| formula | volume of the unit cell [Å³], experimental |
|---|---|
| CoSb (hexagonal, P63/mmc, 4 atoms per cell) | 67.15 |
| BePo (F-43m, 8 atoms per cell) | 197.8 |
| KI (rock-salt, Fm-3m, Z = 4, 298 K) | 353.4 |
| BiB2O4F (P32, 24 atoms per cell, diffraction) | 252.6 |
| PH15C6N2O3 (P212121, 108 atoms per cell, 293 K, diffraction) | 928.3 |
| NdCoSi (P4/nmm, Z = 2, powder X-ray diffraction) | 112.4 |
| LuAu2 (MoSi2 type, I4/mmm, 6 atoms per cell) | 116.5 |
| ErMnO3 (hexagonal, P63cm, Z = 6) | 369.5 |
| Be (β, bcc, Im-3m, 2 atoms per cell, above 1270 C) | 16.61 |
| PbBi2Se4 (R-3m, hexagonal axes, 21 atoms per cell, electron diffraction) | 587.5 |
| Dy3InN (Pm-3m, 5 atoms per cell, diffraction) | 109.6 |
| InI3O9 (R-3, hexagonal axes, 78 atoms per cell, 293 K, diffraction) | 1172 |
| LaCoO3 (R-3c, hexagonal axes, 30 atoms per cell, powder XRD) | 336 |
| U3Si (δ, I4/mcm, Z = 4, phase stable below 765 C) | 316.2 |
| SmOBr (P4/nmm, 6 atoms per cell) | 123.4 |
| LiAlPHO5 (P-1, Z = 2, diffraction) | 160.2 |